Calculations on SrCrHO2 [P4/mmm] with PBE yield a volumetric mass density of 5.15 g/cm3, an energy above the convex hull of competing phases of -18 meV per atom, a cohesive energy of the solid of 4.68 eV atom⁻¹ and a Fermi-level density of states of 0.30 per eV per atom.
With HSE06, we obtain for Ag2SrGeO4 [I222] a theoretical band-gap energy of 1.10 eV.
As measured, unstrained GaN (P63mc) has a transverse speed of sound of 4.44 km/s (from the single-crystal elastic constants) and a Debye temperature of 653 K (single crystal, from elastic constants, average of measured single-crystal elastic constants). Calculations on GaN (gallium(III) nitride) (+1.6% equibiaxial strain in (11-20)) with PBEsol yield a speed of sound (shear waves, polycrystal) of 4.211 km s⁻¹ and a Debye temperature (elastic) of 613.9 K.
With r2SCAN, we obtain for CsNa3Th2F12 [R3] a shear modulus of 9.4 GPa and an elastic modulus (E) of 24.6 GPa.
Calculations on LiNiSbO4 [Imma] with r2SCAN+U yield a bulk modulus B of 114 GPa.
With PBEsol+DMFT at 600 K, we obtain for TiOF (titanium(III) oxyfluoride) [Pmmn] (double counting: following, kelvin: 600) a proportion of states on the magnetic ions at the poorer edge of the DMFT band gap, defined as 0 if the gap is absent or set by a broad band of 92 %.
With r2SCAN+rVV10, we obtain for LiTlPo [P63mc] a volumetric mass density of 7.96 g/cm3, an energy above the convex hull of competing phases of 44 meV per atom and a cohesive energy of the solid of 2.71 eV atom⁻¹.
With r2SCAN+rVV10, we obtain for Zr2N2ICl [Pmm2] a conduction-band effective mass of 0.51 m0.